| Formula | Symmetry | System | Functional | Atomic volume [Å³/atom] | lab value |
|---|---|---|---|---|---|
| Ga4Fe4Mn2ScGe2 | Immm | - | r2SCAN | 13.9 | - |
| Rb3Mn2OsH9 | R-3m | - | r2SCAN+rVV10 | 14.3 | - |
| technetium arsenide Tc2As3 | P-1 | - | r2SCAN | 16.5 | volume = 16.36 Å³/atom (diffraction) |
| BaZnC2O6 | P212121 | - | r2SCANh | 13.0 | - |
| antifluorite disodium selenide | - | -1.5% [001] uniaxial strain | LDA | 24.3 | unstrained Na2Se (Fm-3m): volume = 26.31 Å³/atom (diffraction) |
| cobalt palladium silicide CoPd6Si | P4/mmm | - | LDA | 13.5 | - |
| titanium copper nitride Ti3CuN | Cmcm | - | r2SCAN | 13.0 | - |
| wurtzite indium(III) nitride | P63mc | -2.4% equibiaxial strain in (0001) | PBEsol | 15.1 | unstrained InN (P63mc): volume = 15.39 Å³/atom (diffraction) |
| NiMo | Pm-3m | - | SevenNet-0 (machine-learned potential) | 13.4 | - |
| perovskite RbMnF3 | Pm-3m | - | r2SCANh | 15.0 | - |
| calcium tetrafluoroberyllate | I41/amd | - | PBE | 12.5 | - |
| TiTaVC2 | R3m | - | r2SCAN | 11.6 | - |
| GaCsS2-mC16 | - | +2.4% equibiaxial strain in (001) | PBE | 34.3 | unstrained GaCsS2 (C2/c): volume = 30.83 Å³/atom (diffraction) |
| ZnTiB2O6 | R-3 | - | r2SCAN+rVV10 | 9.0 | - |
| B2 CaCd | Pm-3m | - | r2SCAN | 27.9 | - |
| Zr2Te3Cl4 | Cm | - | r2SCAN+D4 | 28.8 | - |
| ordered Ga0.5Al0.5P | P3m1 | - | GFN1-xTB (tight binding) | 21.9 | - |
| MgTeO4 | P2/c | - | r2SCAN+rVV10 | 10.9 | - |
| lithium platinum hydride Li2PtH3 | Immm | - | r2SCAN | 9.2 | - |
| AlP | I-4m2 | - | PET-OMAD-S (machine-learned potential) | 20.5 | - |
| YLuNi2Sb2 | P-4m2 | - | PET-OMAD-S (machine-learned potential) | 20.2 | - |
| TiPtAl2 | P3m1 | - | PBEsol | 15.5 | - |
| Hf-Au compound Hf2Au | I4/mmm | - | PET-OMAD-S (machine-learned potential) | 19.8 | volume = 20.19 Å³/atom (diffraction) |
| Mn2HF3 | Amm2 | - | r2SCAN+U | 12.3 | - |